Formula & Symmetry & Case & Functional & Remark & Result & lab value \\
\hline
rhombohedral Ga$_4$HgAs$_4$S(11$\bar{2}$0) & R3m & Ga4HgAs4S termination above Ga4HgAs4S, from the bulk band edges & HSE06 & - & surface electron affinity (EA) 4.35 eV & - \\
cubic antiperovskite SnCa$_3$O & - & - & MACE-MPA-0 (machine-learned potential) & - & lowest zone-center optical phonon frequency (negative if imaginary) 111.2 cm⁻¹ & - \\
LaPdPtSi2 & P4/nmm & - & r2SCAN & - & incompressibility 143 GPa & - \\
cubic Al$_{16}$Rh$_7$Ti$_6$ & Fm$\bar{3}$m & Rh-site Au (AuRh) (site 1 of 2), 1 out of 7 & HSE06 & - & density of states N(E) averaged over approximately E$_F$ ± 0.4 eV 0.284 states/eV per atom & - \\
orthorhombic Sn$_3$S & Pmm2 & (001) in-plane biaxial strain of +3% & r2SCAN & - & maximum first-shell Sn–neighbour separation r$_{max}$ 3.102 Å; relative change in the (001) interplanar spacing -2.352 % & - \\
Pd6Au5Te & Immm & - & r2SCAN & - & electric field gradient V$_{zz}$ at Te -7.36 ×10²¹ V/m²; quadrupole asymmetry parameter for tellurium 0.77 & - \\
LaGaOSe2 & Pca21 & - & r2SCAN & signs depend on the cell's orientation & piezoelectric polarisation per unit strain, e$_{15}$ 0.02 C/m²; piezoelectric polarisation per unit strain, e$_{24}$ 0.13 C/m²; piezoelectric polarisation per unit strain, e$_{31}$ 0.13 C/m²; piezoelectric polarisation per unit strain, e$_{32}$ 0.09 C/m²; piezoelectric polarisation per unit strain, e$_{33}$ -0.08 C/m² & - \\
triclinic C$_{12}$H$_{13}$N$_3$S & P$\bar{1}$ & - & r²SCAN+rVV10 & - & electron effective mass in a direction tilted 6 degrees from the c axis 3.8 m_0; effective mass of electrons (13° from the normal to the a–c plane) 6.8 m_0; electron effective mass m$_e$* at 13° from a 18 m_0 & - \\
tetragonal SnMnPd$_2$ & P4/mmm & - & r2SCAN & - & cell volume per atom 16.5 Å³/atom & SnMnPd2 (Fm-3m): volume = 16.25 Å³/atom (diffraction) \\
double perovskite ReMnBa$_2$O$_6$ & - & - & r²SCAN+U & - & number of 5p electrons per barium atom in filled states 5.9; centre of gravity of the occupied Ba 5p states with respect to the Fermi energy -12.86 eV; number of 3d electrons per manganese atom in filled states 5.2; centre of gravity of the occupied Mn 3d states with respect to the Fermi energy -3.48 eV; number of 5d electrons per rhenium atom in filled states 4.0; centre of gravity of the occupied Re 5d states with respect to the Fermi energy -6.22 eV & - \\
tetragonal AuCoSr$_2$N & P4/mmm & - & r2SCAN & - & Co–N nearest-neighbor distance 1.79 Å; Sr–N nearest-neighbor distance 2.70 Å; Sr–Au nearest-neighbor distance 3.24 Å & - \\
monoclinic SrMnTiP$_3$O$_{12}$ & Cc & - & r²SCAN+U & - & N$_v$ at 300 K 4.8e+19 cm^-3; E(VB) − E(VB−1) in the spin channel of the valence-band maximum 0.42 eV; energy distance to the opposite-spin VBM 0.87 eV & - \\
TiMn2S6 & C2/m & at 1 GPa & r²SCAN-L & - & density of states N(E) averaged over approximately E$_F$ ± 0.2 eV 0.207 states/eV per atom; spin polarisation of the electronic states near the Fermi level -20.78 %; maximum local spin moment 2.795 μ_B & - \\
P4/mmm FePt(001) on I41md NbAs(001) & - & - & r²SCAN+rVV10 & - & closest atomic contact across the interface 2.53 Å & - \\
tetragonal IrCaSi$_3$ & I4mm & - & r2SCAN & - & energy of the highest-frequency phonon mode 54 meV & - \\
Ge2B2O7 & P-1 & - & r2SCAN & - & cell volume per atom 9.0 Å³/atom & - \\
rhombohedral La$_2$CaSiO$_6$ & R$\bar{3}$ & - & MACE-MPA-0 (machine-learned potential) & - & formation enthalpy -3.28 eV/atom & - \\
cubic InMgBr$_3$ & Pm$\bar{3}$m & - & PBEsol & - & average high-frequency dielectric constant 4.699; static refractive index n(0) averaged over directions 2.168; extraordinary minus ordinary refractive index 0.000 & - \\
ScInSe2 & P63/mmc & - & r²SCAN-L & - & calculated band gap 0.41 eV & - \\
CoNi3Si4 & P21/m & - & r2SCAN & - & formation enthalpy -0.47 eV/atom & - \\
triclinic C$_{18}$H$_{18}$ClNOS & P$\bar{1}$ & - & r²SCAN+rVV10 & - & C–H nearest-neighbor distance 1.08 Å; C–O nearest-neighbor distance 1.24 Å; C–N nearest-neighbor distance 1.32 Å; d$_{NN}$(C–C) 1.39 Å; C–Cl nearest-neighbor distance 1.74 Å; C–S nearest-neighbor distance 1.76 Å & - \\
cubic Y$_6$CaTe$_8$ & Fm$\bar{3}$m & - & r²SCAN+rVV10 & - & magnetic moment per atom 0.00 Bohr magnetons per atom & - \\
monoclinic Ag$_3$SrBa$_5$ & C2/m & - & r2SCAN & - & electric field gradient V$_{zz}$ at Sr 5.80 ×10²¹ V/m²; quadrupole asymmetry parameter for strontium 0.33; Sr quadrupolar coupling constant C$_Q$ (absolute value) 42.8 MHz; position of the highest-frequency peak in the strontium NQR spectrum 7.07 MHz & - \\
hexagonal Mo$_3$Te$_2$Se$_4$ & P$\bar{6}$m2 & - & r²SCAN+rVV10 & - & calculated minimum direct band gap 0.69 eV; calculated energy gap including spin-orbit interaction 0.57 eV & - \\
hexagonal AlIn$_2$N$_3$ & P6$_3$mc & - & HSEsol & - & calculated band gap 1.60 eV & - \\
Ta2CN & P-6m2 & (11-20) surface, 7.4 Å film & HSE06 & - & density of states N(E) averaged over approximately E$_F$ ± 0.2 eV 0.409 states/eV per atom & - \\
monoclinic CoMn$_2$O$_6$ & C2/m & - & r2SCAN & not the ground state & calculated band gap 0.58 eV & - \\
orthorhombic hafnia & Pca2$_1$ & Hf-site Si (SiHf) & r²SCAN with HSE06 band edges & further charges may be stable & full width at half maximum of the emission band at 300 K for hole capture at charge -1 0.87 eV & - \\
orthorhombic LiNaS & Pnma & - & HSE06 & - & calculated band gap 4.41 eV & - \\
Sc2IrCuGa4 & Amm2 & - & r2SCAN & - & DOS at E$_F$ 0.36 per eV per atom & - \\
Pd5InP & P4/mmm & - & r²SCAN + SOC & The undoped crystal's own electrons and holes change the coefficient by 10 μV/K or more up to 10²¹ per cm³ at 300 K, up to 10²¹ at 600 K and up to 10²¹ at 900 K, and the second set's often at heavier doping and lower temperature too. Those values, of which some even have their sign reversed, hang on the overlap, and on giving electrons and holes the same relaxation time. r2SCAN can close a real gap & thermoelectric power of the undoped crystal parallel to the a axis at 300 K -1 μV K⁻¹; thermoelectric power of the undoped crystal parallel to the a axis at 600 K -2 μV K⁻¹; thermoelectric power of the undoped crystal parallel to the a axis at 900 K -4 μV K⁻¹; c-axis Seebeck coefficient α$_c$ (undoped, T = 300 K) -2 μV K⁻¹; c-axis Seebeck coefficient α$_c$ (undoped, T = 600 K) -4 μV K⁻¹; c-axis Seebeck coefficient α$_c$ (undoped, T = 900 K) -6 μV K⁻¹ & - \\
triclinic C$_{18}$H$_{11}$BrN$_3$O$_4$Re & P$\bar{1}$ & - & r²SCAN+rVV10 & - & average Bader charge of Re 1.49 e; average Bader charge of C 0.35 e; average Bader charge of O -1.21 e; average Bader charge of N -1.31 e; average Bader charge of H 0.14 e; average Bader charge of Br -0.62 e & - \\